At the MEAM (force field) level, Mn6Fe2Co (Immm) shows a mean atomic volume of 12.0 A^3/atom.

According to r²SCAN, LaAg(SO4)2 (P-1) has a mean atomic volume of 12.8 A^3/atom.

At the r²SCAN level, Y3Ni2CuAl3 (P-62m) shows a mean atomic volume of 18.3 A^3/atom.

Experiment gives TlGaTe2 (I4/mcm) a volume of 30.48 Å³/atom (diffraction). According to vdW-DF3-opt2, TlGaTe2 (I4/mcm) has a mean atomic volume of 30.6 A^3/atom.